{"formula": "Nb2V3N5", "sg": "P-6m2, no. 187", "xc": "r²SCAN", "volume [Å³ per atom]": 9.5}
{"formula": "Fe2(SO4)3", "sg": "P21/c", "lab value": "volume = 11.60 Å³/atom (diffraction)", "xc": "r2SCAN+U", "volume [Å³ per atom]": 12.3}
{"formula": "Ga2AlB3N2Sb4", "sg": "Cm", "xc": "GGA-PBEsol", "volume [Å³ per atom]": 17.5}
{"formula": "C6F4I2", "sg": "P21/c", "lab value": "volume = 17.39 Å³/atom (180 K, diffraction)", "xc": "r2SCAN+D3(BJ)", "volume [Å³ per atom]": 17.6}
{"formula": "TiV15", "sg": "Pm-3m, no. 221", "xc": "r²SCAN", "volume [Å³ per atom]": 13.5}
{"formula": "YLuNi4Sb2", "sg": "P-6m2, no. 187", "case": "superlattice, 1/1 stacking", "xc": "r²SCAN", "volume [Å³ per atom]": 17.1}
{"formula": "BaBeNpS4", "sg": "P21/m, no. 11", "xc": "r²SCAN", "volume [Å³ per atom]": 22.8}
{"formula": "BaSrZrS4", "sg": "P21/m, no. 11", "xc": "r²SCAN", "volume [Å³ per atom]": 29.6}
{"formula": "Dy6MoO12", "sg": "R-3", "xc": "r2SCAN+rVV10", "volume [Å³ per atom]": 13.3}
{"formula": "CrPb4S2Te3", "sg": "I4mm, no. 107", "xc": "GGA-PBEsol", "volume [Å³ per atom]": 28.6}
{"formula": "Sr2TiAlO6", "sg": "Fm-3m, no. 225", "xc": "DFT-LDA", "volume [Å³ per atom]": 11.0}
{"formula": "Rb2CuTaS4", "sg": "Fddd, no. 70", "lab value": "volume = 28.19 Å³/atom (diffraction)", "xc": "r2SCAN+rVV10", "volume [Å³ per atom]": 27.5}
{"formula": "ordered GeTe0.5Se0.5", "sg": "R-3m, no. 166", "xc": "r²SCAN", "volume [Å³ per atom]": 24.4}
{"formula": "PH2F3", "sg": "Cmcm, no. 63", "case": "under 1.5 GPa pressure", "xc": "r2SCAN+D3(BJ)", "remark": "doubtful: it relaxed to a cell whose proportions differ from the given one's by over 8%", "volume [Å³ per atom]": 10.2}
{"formula": "Au8Ag3", "sg": "C2/m, no. 12", "xc": "vdW-DF-cx", "volume [Å³ per atom]": 17.1}
{"formula": "LiYRhSb", "sg": "F-43m, no. 216", "xc": "vdW-DF", "volume [Å³ per atom]": 19.2}
{"formula": "Mg2CdZnO4", "sg": "P-4m2", "case": "+1% biaxial strain in the (001) plane", "xc": "SCAN", "volume [Å³ per atom]": 12.8}
{"formula": "Rh7Ni2", "sg": "P-31m", "xc": "MACE-MPA-0 (machine-learned potential)", "volume [Å³ per atom]": 13.6}
{"formula": "AlTeSe4", "sg": "P2/m, no. 10", "xc": "r2SCAN+rVV10", "volume [Å³ per atom]": 24.8}
{"formula": "LaAgZn2", "sg": "Fm-3m, no. 225", "xc": "DFT-LDA", "volume [Å³ per atom]": 19.2}
{"formula": "La16MgPd15Sb32", "sg": "I-42m, no. 121", "xc": "r2SCAN+rVV10", "volume [Å³ per atom]": 25.7}
{"formula": "Ga4As3Bi", "sg": "Amm2, no. 38", "xc": "GFN1-xTB (tight binding)", "volume [Å³ per atom]": 27.4}
{"formula": "zinc tungstate", "sg": "P21/c, no. 14", "lab value": "ZnWO4 (P2/c): volume = 11.07 Å³/atom (293 K, diffraction)", "xc": "SevenNet-0 (machine-learned potential)", "volume [Å³ per atom]": 11.8}
{"formula": "Ba2GeSb4S10", "sg": "P42/mbc", "lab value": "volume = 25.66 Å³/atom (293 K, diffraction)", "xc": "r2SCAN+rVV10", "volume [Å³ per atom]": 25.9}
{"formula": "Ti4Ru5Sn", "sg": "P4/mmm, no. 123", "xc": "r²SCAN", "volume [Å³ per atom]": 14.8}
{"formula": "Li2Lu3HfTa2O11N", "sg": "P1, no. 1", "xc": "r²SCAN", "volume [Å³ per atom]": 12.6}
{"formula": "Cr2SnTe5", "sg": "P3, no. 143", "xc": "r2SCAN+rVV10", "volume [Å³ per atom]": 28.1}
{"formula": "Ta5W2", "sg": "C2/m, no. 12", "xc": "vdW-DF-cx", "volume [Å³ per atom]": 17.1}
{"formula": "Ba3SrSi2O8", "sg": "Amm2", "xc": "MACE-MPA-0 (machine-learned potential)", "volume [Å³ per atom]": 13.9}
{"formula": "rubidium zirconate", "sg": "Pnma, no. 62", "xc": "r2SCAN+rVV10", "volume [Å³ per atom]": 19.2}
{"formula": "Cu2ZnBr4", "sg": "P-42m, no. 111", "xc": "HSE", "volume [Å³ per atom]": 26.4}
{"formula": "Cu2ScAlS4", "sg": "I-42m, no. 121", "xc": "PBE0", "volume [Å³ per atom]": 19.9}